Calculations on CaLaAg2 (space group Fm-3m, cubic) with DFT-r2SCAN yield a shear elastic modulus of 19.9 GPa, a Young's modulus E of 52.7 GPa, a negative ratio of transverse to axial strain of 0.32, a ρ_calc of 6.22 g/cm³, a bulk modulus −V(∂P/∂V) of 50.2 GPa and a universal anisotropy index A^U of 0.15. Calculations on PdPt7Si2 (space group I4/mmm, tetragonal) with DFT-r2SCAN yield a shear elastic modulus of 71.7 GPa, a Young's modulus E of 195 GPa, a negative ratio of transverse to axial strain of 0.36, a ρ_calc of 16.5 g/cm³, a bulk modulus −V(∂P/∂V) of 232 GPa and a universal anisotropy index A^U of 0.61. With DFT-r2SCAN, we obtain for Sr2PdCu3As4 (space group P-4m2, tetragonal) a shear elastic modulus of 34.8 GPa, a Young's modulus E of 91.8 GPa, a negative ratio of transverse to axial strain of 0.32, a ρ_calc of 6.77 g/cm³, a bulk modulus −V(∂P/∂V) of 85.3 GPa and a universal anisotropy index A^U of 0.25. With DFT-r2SCAN, we obtain for Ba2CoZr3F20 (space group P1, triclinic) a shear elastic modulus of 17 GPa and a Young's modulus E of 45 GPa. Calculations on Ti2V2Pd (space group I4/mmm, tetragonal) with DFT-r2SCAN yield a shear elastic modulus of 57.4 GPa, a Young's modulus E of 155 GPa, a negative ratio of transverse to axial strain of 0.35, a ρ_calc of 6.85 g/cm³, a bulk modulus −V(∂P/∂V) of 167 GPa and a universal anisotropy index A^U of 0.05. Calculations on Fe5Pt4 (space group I4/mmm, tetragonal) with DFT-r2SCAN yield a shear elastic modulus of 67.4 GPa, a Young's modulus E of 182 GPa, a negative ratio of transverse to axial strain of 0.35, a ρ_calc of 14.1 g/cm³, a bulk modulus −V(∂P/∂V) of 207 GPa and a universal anisotropy index A^U of 0.92. Calculations on PrPtSi (space group I4_1md, tetragonal) with DFT-r2SCAN yield a shear elastic modulus of 42.6 GPa, a Young's modulus E of 114 GPa, a negative ratio of transverse to axial strain of 0.34, a ρ_calc of 9.30 g/cm³, a bulk modulus −V(∂P/∂V) of 120 GPa and a universal anisotropy index A^U of 0.07. With DFT-PBEsol, we obtain for Ti5P3 (space group P6_3/mcm, hexagonal) a shear elastic modulus of 64 GPa and a Young's modulus E of 170 GPa. With DFT-r2SCAN, we obtain for LaAuIn4 (space group Cmcm, orthorhombic) a shear elastic modulus of 21.3 GPa, a Young's modulus E of 57.6 GPa, a negative ratio of transverse to axial strain of 0.35, a ρ_calc of 8.77 g/cm³, a bulk modulus −V(∂P/∂V) of 65.2 GPa and a universal anisotropy index A^U of 1.5. Calculations on ScReRu2Si4 (space group P-1, triclinic) with DFT-r2SCAN yield a shear elastic modulus of 109 GPa and a Young's modulus E of 276 GPa. Calculations on Tm8Te (space group P-62m, hexagonal) with DFT-r2SCAN yield a shear elastic modulus of 35.1 GPa and a Young's modulus E of 85 GPa. With DFT-r2SCAN, we obtain for Ta2VRh (space group Ama2, orthorhombic) a shear elastic modulus of 113 GPa, a Young's modulus E of 292 GPa, a negative ratio of transverse to axial strain of 0.29, a ρ_calc of 13.5 g/cm³, a bulk modulus −V(∂P/∂V) of 234 GPa and a universal anisotropy index A^U of 0.51. With DFT-r2SCAN, we obtain for ordered HfGe0.5Si1.5 (space group C222_1, orthorhombic) a shear elastic modulus of 104 GPa and a Young's modulus E of 248 GPa. Calculations on Sc8As4PS3 (space group R-3m) with DFT-r2SCAN yield a shear elastic modulus of 67.5 GPa, a Young's modulus E of 164 GPa, a negative ratio of transverse to axial strain of 0.22, a ρ_calc of 4.24 g/cm³, a bulk modulus −V(∂P/∂V) of 96.9 GPa and a universal anisotropy index A^U of 0.33. Calculations on Bi2NiO6 (space group P4_2/mnm, tetragonal) with r²SCAN+U yield a shear elastic modulus of 66.9 GPa, a Young's modulus E of 175 GPa, a negative ratio of transverse to axial strain of 0.31, a ρ_calc of 8.38 g/cm³, a bulk modulus −V(∂P/∂V) of 150 GPa and a universal anisotropy index A^U of 2.0. With DFT-r2SCAN, we obtain for CoRh2Zn (space group P4/mmm, tetragonal) a shear elastic modulus of 85.5 GPa, a Young's modulus E of 225 GPa, a negative ratio of transverse to axial strain of 0.32, a ρ_calc of 10.4 g/cm³, a bulk modulus −V(∂P/∂V) of 207 GPa and a universal anisotropy index A^U of 0.95. Calculations on MoPt6Au (space group P4/mmm, tetragonal) with DFT-r2SCAN yield a shear elastic modulus of 77.8 GPa, a Young's modulus E of 212 GPa, a negative ratio of transverse to axial strain of 0.36, a ρ_calc of 19.6 g/cm³, a bulk modulus −V(∂P/∂V) of 254 GPa and a universal anisotropy index A^U of 0.28. Calculations on MgNiSi (space group Pnma) with DFT-r2SCAN yield a shear elastic modulus of 61.0 GPa, a Young's modulus E of 156 GPa, a negative ratio of transverse to axial strain of 0.28, a ρ_calc of 4.37 g/cm³, a bulk modulus −V(∂P/∂V) of 117 GPa and a universal anisotropy index A^U of 0.27. With DFT-r2SCAN, we obtain for Sr(N3)2 (space group Fddd, orthorhombic) a shear elastic modulus of 19.1 GPa, a Young's modulus E of 49.8 GPa, a negative ratio of transverse to axial strain of 0.30, a ρ_calc of 2.73 g/cm³, a bulk modulus −V(∂P/∂V) of 39.0 GPa and a universal anisotropy index A^U of 0.76. Measurements on it find a density of 2.73 g/cm³ and a bulk modulus of 49.1 GPa. Calculations on C12H22N10O8 (space group P-1, triclinic) with r²SCAN+rVV10 yield a shear elastic modulus of 7.6 GPa, a Young's modulus E of 20.6 GPa, a negative ratio of transverse to axial strain of 0.35, a ρ_calc of 1.65 g/cm³, a bulk modulus −V(∂P/∂V) of 20.9 GPa and a universal anisotropy index A^U of 5.0. Calculations on CaPb3Te4 (space group R-3m, rhombohedral) with r²SCAN+rVV10 yield a shear elastic modulus of 26 GPa and a Young's modulus E of 65 GPa. With DFT-r2SCAN, we obtain for TiNiCuGa (space group F-43m, cubic) a shear elastic modulus of 56.8 GPa, a Young's modulus E of 153 GPa, a negative ratio of transverse to axial strain of 0.35, a ρ_calc of 7.79 g/cm³, a bulk modulus −V(∂P/∂V) of 169 GPa and a universal anisotropy index A^U of 3.9. Calculations on Na2Ti4O9 (space group C2/m, monoclinic) with DFT-PBEsol yield a shear elastic modulus of 51 GPa and a Young's modulus E of 136 GPa. With DFT-r2SCAN, we obtain for Rb2HPO4·2H2O (space group P21/c) a shear elastic modulus of 8.8 GPa, a Young's modulus E of 23.9 GPa, a negative ratio of transverse to axial strain of 0.36, a ρ_calc of 2.91 g/cm³, a bulk modulus −V(∂P/∂V) of 27.7 GPa and a universal anisotropy index A^U of 2.7. Calculations on Ni2FeTi3(PO4)6 (space group R3, rhombohedral) with r²SCAN+U yield a shear elastic modulus of 58.1 GPa, a Young's modulus E of 153 GPa, a negative ratio of transverse to axial strain of 0.32, a ρ_calc of 3.41 g/cm³, a bulk modulus −V(∂P/∂V) of 138 GPa and a universal anisotropy index A^U of 0.10. With DFT-r2SCAN, we obtain for Li4MoO5 (space group P-1, triclinic) a shear elastic modulus of 57.1 GPa, a Young's modulus E of 141 GPa, a negative ratio of transverse to axial strain of 0.23, a ρ_calc of 3.85 g/cm³, a bulk modulus −V(∂P/∂V) of 83.5 GPa and a universal anisotropy index A^U of 2.4. With r²SCAN+rVV10, we obtain for ZrSnTe (space group P4/nmm) a shear elastic modulus of 60 GPa and a Young's modulus E of 148 GPa. With DFT-r2SCAN, we obtain for YCu4Zn8 (space group I4/mmm, tetragonal) a shear elastic modulus of 41 GPa and a Young's modulus E of 108 GPa. Calculations on CdZr4N3 (space group P6_3/mmc, hexagonal) with DFT-r2SCAN yield a shear elastic modulus of 91 GPa and a Young's modulus E of 232 GPa. Calculations on HfNbZn4 (space group F-43m) with DFT-r2SCAN yield a shear elastic modulus of 79.6 GPa, a Young's modulus E of 200 GPa, a negative ratio of transverse to axial strain of 0.26, a ρ_calc of 9.55 g/cm³, a bulk modulus −V(∂P/∂V) of 136 GPa and a universal anisotropy index A^U of 0.01. Calculations on Ag2AuGeS4 (space group I-42m, tetragonal) with DFT-r2SCAN yield a shear elastic modulus of 17.0 GPa, a Young's modulus E of 47.0 GPa, a negative ratio of transverse to axial strain of 0.38, a ρ_calc of 5.74 g/cm³, a bulk modulus −V(∂P/∂V) of 66.9 GPa and a universal anisotropy index A^U of 1.2. With DFT-r2SCAN, we obtain for SrLa2MgRh (space group P4/mmm, tetragonal) a shear elastic modulus of 19.8 GPa, a Young's modulus E of 51.1 GPa, a negative ratio of transverse to axial strain of 0.29, a ρ_calc of 4.82 g/cm³, a bulk modulus −V(∂P/∂V) of 39.4 GPa and a universal anisotropy index A^U of 0.49.